Simulation summary

Compound & Symmetry & Case & Functional & Remark & Result & measured \\
\hline
Ni4Ti3 & R-3 & - & r²SCAN & - & average Bader charge of Ti 1.41 e; average Bader charge of Ni -1.06 e & - \\
RhCa2K3O6 & C2/m & - & r²SCAN & - & occupation n_3p per K atom 5.9; occupied K 3p band center relative to the valence band maximum -13.34 eV; occupation n_4d per Rh atom 6.7; occupied Rh 4d band center relative to the valence band maximum -4.06 eV; occupation n_2p per O atom 5.1; occupied O 2p band center relative to the valence band maximum -2.32 eV & - \\
ZrSi7C3Ge5 & R3m & - & r²SCAN & - & theoretical density 4.014 g/cm3; average nearest-neighbour interatomic distance 2.137 Å; a-axis length 3.667 Å; lattice parameter c 73.22 Å; ⟨d⟩ from the Zr site to its 3 NNs 2.199 Å & - \\
Mg2C3 (magnesium sesquicarbide) & C2/m & uniaxial strain ∥ [001]: +2.4% & HSE06 & - & longest C bond length in the first coordination shell 1.320 Å; average transverse strain -0.806 % & - \\
NiCo3Pt & R3m & - & HSE06 & doubtful: the cell isn't fully relaxed & volume per atom 13 A^3/atom & - \\
In2S3 (indium(III) sulfide) & Cm & - & r2SCAN+rVV10 & - & calculated Eg (nonpolar reference) 0.96 eV & - \\
SrPo (strontium polonide) & Fm-3m & - & HSE06 & - & calculated band gap Eg 2.2 eV & - \\
Ti5Ga2N3 & R-3m & - & r²SCAN & - & modulus of rigidity 123 GPa; E-modulus 301 GPa & - \\
ZnMgTe2 & I-42d & H in an interstitial position (H_i), at the chemical potential limit most favorable to the defect & r2SCAN+rVV10 with HSE06 band edges & - & defect formation energy with EF halfway between the VBM and CBM 1.80 eV & - \\
Mg2Ga7Al2 & P-1 & - & r²SCAN & - & Vzz(Mg) 1.05 ×10²¹ V/m²; ηQ(Mg) 0.89; abs(CQ) for Mg 5.05 MHz; highest nuclear quadrupole resonance frequency of magnesium 1.36 MHz; Vzz(Al) 0.89 ×10²¹ V/m²; ηQ(Al) 0.72 & - \\
Rh2CrMg & P4/mmm & - & r²SCAN & - & modulus of rigidity 76.9 GPa; E-modulus 198 GPa; Poisson's ratio 0.29; theoretical density 8.25 g/cm3; hydrostatic bulk modulus 155 GPa; universal anisotropy 0.80 & - \\
K2CrO2 & P-3m1 & - & BLYP & - & electronic DOS in a window of about ±0.2 eV centered on the Fermi energy 0.263 states/eV per atom; spin polarization ratio near the Fermi energy 36.78 %; largest on-site spin moment 2.917 μB & - \\
PdSc3Si3 & C2/m & - & r²SCAN & - & R at λ = 450 nm 45 %; R at λ = 550 nm 46 %; R at λ = 633 nm 47 %; R at λ = 650 nm 47 % & - \\
C10H13NO & P2_1 & - & r2SCAN+rVV10 & - & abs(CQ) for N 3.42 MHz; highest nuclear quadrupole resonance frequency of nitrogen 2.81 MHz & - \\
ZnTi4GeC2 & P-6m2 & - & r²SCAN & - & E_f -0.8 eV per atom & - \\
cubic Laves phase Rh2Sr (111) surface & - & terminated by half a plane of Rh, with Sr beneath & r²SCAN & - & average surface stress (fxx + fyy)/2 (positive in tension) 1.9 N/m & - \\
Li4TlInBi2 & P4/mmm & - & r²SCAN & - & E_f -0.4 eV per atom & - \\
AlLu2Si2 & Immm & - & HSEsol & - & electronic DOS in a window of about ±0.2 eV centered on the Fermi energy 0.329 states/eV per atom & - \\
Ba2CaMnO6 & C2/c & - & r2SCAN+U & - & E_f -2.5 eV per atom & - \\
L12 InAg3 & - & - & r²SCAN & - & volume per atom 18 A^3/atom & volume = 17.79 Å³/atom (diffraction) \\
Al4RhRu3 & I4/mmm & - & r²SCAN & - & wavelength at the reflectance minimum 590 nm; reflectance R(λ_dip) 31 % & - \\
Al20Ti2La (100) surface & Fd-3m & terminated by 2 Al, with 4 Al (out of LaAl4) and 2 Al beneath & r²SCAN & - & work function Φ 4.4 eV & - \\
MgZr2Ag & P4mm & (001) surface & r²SCAN & - & specific surface energy 1.1 J/m² & - \\
SnMg2SiP4 & I-4 & - & r²SCAN & - & elastic constant C16 -1.0 GPa & - \\
HfSc3Ag3Te8 & R-3m & - & r2SCAN+rVV10 shifted to the HSE06 gap & - & static index of refraction (electronic only) 3.39; high-frequency dielectric constant ε∞ 11.5; index of refraction at 589 nm 4.51; static electronic birefringence 0.290; birefringence (λ = 589 nm) 0.590; optical absorption edge at 1 μm⁻¹ (direct transitions only) 1.17 eV & - \\
MnCa5P4 & Cm & - & r²SCAN & - & net magnetic moment μ 0.0 μB per atom & - \\
CdHgMg2Se4 (001) surface & I-42m & terminated by Cd (out of HgCd), with 2 Se beneath, from the bulk band edges & r2SCAN+rVV10 & - & surface ionisation energy 6.0 eV & - \\
MoP4 (molybdenum tetraphosphide) & C2/c & free carriers (electrons) & r2SCAN+SOC & The undoped crystal's own electrons and holes change the coefficient by 10 μV/K or more up to 10²⁰ per cm³ at 300 K, up to 10²⁰ at 600 K and up to 10²¹ at 900 K, and the second set's often at heavier doping and lower temperature too. Those values hang on the overlap, and on giving electrons and holes the same relaxation time. r2SCAN can close a real gap. HSE06 gives these bands a gap of 0.03 eV & thermopower at 300 K for a doping level of 1e+18 cm⁻³ -15 μV K⁻¹; thermopower at 300 K for a doping level of 1e+19 cm⁻³ -16 μV K⁻¹; thermopower at 300 K for a doping level of 1e+20 cm⁻³ -26 μV K⁻¹; thermopower at 300 K for a doping level of 1e+21 cm⁻³ -32 μV K⁻¹ & - \\
GaRu4Mn2Ge & R-3m & - & r²SCAN & - & 400–700 nm absorption cross section per volume of a sphere in water in the small-particle limit 9.2 μm²/μm³; 700–1350 nm absorption cross section per volume of a sphere in water in the small-particle limit 3.5 μm²/μm³ & - \\
Sn2S3Se & Cm & two-dimensional crystal, 2-layer-thick film & PET-MAD-S 1.6+D3(BJ) (machine-learned potential) & - & cleaving energy 0.3 J/m² & - \\
Mn2Cu10Sb4S13 & I-42m & - & r²SCAN & - & calculated direct band gap 1.01 eV; calculated electronic band gap Eg with SOC included 0.76 eV & - \\
SnTiTl4O6 & P2_1/c & - & r2SCAN+U & - & net magnetic moment μ 0.0 μB per atom & - \\